| crystal | space group | case | method | remark | result | lab value |
|---|---|---|---|---|---|---|
| orthorhombic Sc$_2$PoS$_2$ | #71 | - | r²SCAN+rVV10 | - | ΔE(VB1–VB2) 0.65 eV | - |
| tetragonal ZnLiFrPo$_2$ | #119 | - | r²SCAN+rVV10 | - | closest Li–Po contact distance 2.82 Å; closest Zn–Po contact distance 2.82 Å; closest Fr–Po contact distance 4.02 Å | - |
| cubic Ir$_2$Si | #225 | - | LAK | - | D(E) averaged from about 0.2 eV below to about 0.2 eV above E$_F$ 0.800 states/eV per atom; average Fermi velocity 6.639 10⁵ m/s | - |
| Rh7Sb | Fm-3m | 121Sb Mössbauer spectrum | r2SCAN | - | δ$_{IS}$ (Sb, rel. to InSb) 2.27 mm/s; nuclear quadrupole coupling constant of antimony 0.00 mm/s | - |
| triclinic Co$_2$CaTlBr$_8$ | #2 | - | r²SCAN+U+rVV10 | - | formation energy relative to the convex hull 117 meV/atom; mass per unit volume 4.51 g/cm^3; heat of formation with spin-orbit effects included -0.961 eV atom⁻¹ | - |
| amorphous Si2N2O | - | interstitial Fe | HSE06 | this method failed its lab check in oxides; a learned potential made the glass | standard deviation over sites of the +2/+1 transition level above the valence band edge 0.44 eV; standard deviation over sites of the +1/0 transition level above the valence band edge 0.48 eV; standard deviation over sites of the +2/0 transition level above the valence band edge 0.30 eV | - |
| MgHg4Se5 | I-4m2 | - | HSE06 with spin–orbit coupling | - | electrical conductivity per relaxation time σ/τ of the undoped material at room temperature 0.0025 ×10¹⁸ per Ω m s; electrical conductivity per relaxation time σ/τ of the undoped material at 600 K 0.15 ×10¹⁸ per Ω m s; electrical conductivity per relaxation time σ/τ of the undoped material at 900 K 0.66 ×10¹⁸ per Ω m s | - |
| orthorhombic ZnGdCsTe$_3$ | #63 | on the r2SCAN+rVV10 structure | B3LYP | - | calculated smallest direct gap 2.57 eV | band gap = 2.13 eV (single crystal, single-crystal optical absorption) |
| monoclinic NiAgF$_5$ (100) | #15 | outermost layer F, subsurface F and AgNiF | r²SCAN+U | - | outward shift δz of outer F atoms with respect to mid-slab 0.02 Å | - |
| monoclinic Ag$_2$SiS$_3$ | #14 | - | r2SCAN | - | elastic constant C$_{44}$ 15.4 GPa; elastic constant C$_{55}$ 14.3 GPa; elastic constant C$_{66}$ 14.8 GPa; elastic constant C$_{15}$ 5.3 GPa; elastic constant C$_{25}$ 4.0 GPa; elastic constant C$_{35}$ 1.0 GPa | - |
| monoclinic CrScCsCl$_6$ | #5 | - | r²SCAN+U+rVV10 | - | Weiss temperature 1.9 K | - |
| tetragonal AlZn$_2$AgSe$_4$ (100) | #121 | 11.5 Å film | HISS | - | calculated lowest direct bandgap 2.490 eV | - |